Calculated properties

Compound  Symmetry  System  Method  Remark  Volume [Å³/atom]  experiment
Rb2SnI2Br4  I4/m  -  r2SCAN+rVV10  -  36  -
rhombohedral AgInS2  R-3m  -  PET-OMAD-S (machine-learned potential)  -  19  volume = 19.76 Å³/atom (diffraction)
monoclinic Ba2Mn2As2O  C2/m  -  r2SCAN  -  23  -
Fr2CeI4Br2  Imm2  -  r2SCAN+rVV10  -  44  -
rhombohedral GaAlN2  R-3m  -  BLYP  -  10  -
trigonal SrBe2P2  P-3m1  -  HSE06  -  17  -
hexagonal AgAl3  P63/mmc  -  PBEsol  -  18  -
rhombohedral CaCO3  R32  -  optB86b-vdW  -  12  CaCO3 (R-3c): volume = 12.27 Å³/atom (diffraction)
monoclinic WMoO4  Cm  -  PBE+D3(BJ)  -  11  -
CsCl-type RhIn  -  -  PBEsol  -  16  volume = 16.32 Å³/atom (diffraction)
hexagonal HfNi5  P6/mmm  -  r2SCAN  -  12  -
monoclinic La4Ac2B2N7  C2/m  -  r2SCAN+rVV10  -  16  -
RbLiF2  Cmce  -  PBE  -  17  RbLiF2 (C2/c): volume = 15.92 Å³/atom (diffraction)
trigonal Dy2CCl2  P-3m1  -  r2SCAN+rVV10  -  22  -
trigonal MnNiAs2  P-3m1  -  r2SCAN  -  15  -
tetragonal InAl2N2Sb  I-4m2  -  PBE  -  18  -
CeCl2F  C2/c  -  r2SCAN  -  23  -
orthorhombic CaCl2  Pnnm  -  TPSS  doubtful  29  volume = 28.09 Å³/atom (diffraction)
AgTcO2F4  P-421m  -  r2SCAN  -  15  -
NaCl-type YS  -  -1% uniaxial deformation along [110]  PBE  -  21  unstrained YS (Fm-3m): volume = 20.65 Å³/atom (diffraction)
tetragonal NbAgCuAl  P4mm  -  r2SCAN  -  15  -
B11 TiAg  P4/nmm  -1.5% equibiaxial strain in (001)  EAM (force field)  -  18  unstrained TiAg (P4/mmm): volume = 17.17 Å³/atom (diffraction)
cubic LiZnP  F-43m  under an applied pressure of 8 GPa  PET-OMat-S (machine-learned potential)  -  14  LiZnP (F-43m) at ambient pressure: volume = 16.08 Å³/atom (diffraction)
triclinic CdAlCl4  P-1  -  r2SCAN+D4  -  27  -
orthorhombic BaMg4Si2  Cmmm  -  r2SCAN+rVV10  -  24  -
orthorhombic AgBaLaTe3  Cmcm  -  r2SCAN+rVV10  -  34  -
tetragonal Pt2ThSe4  I41/a  -  r2SCAN+rVV10  -  23  -
B2 TiRu  -  -  PBE  -  15  volume = 14.42 Å³/atom (diffraction)
orthorhombic LiBF4  Pmn21  -  r2SCAN  -  10  LiBF4 (P3121): volume = 12.67 Å³/atom (200 K, diffraction)
trigonal Bi2Sb2Si2Se3  P-3m1  -  r2SCAN+D4  -  29  -
tetragonal CaRu2Al2B  P4/mmm  -  r2SCAN  -  16  -
tetragonal ZrMn2P2  I4/mmm  -  r2SCAN  -  14  -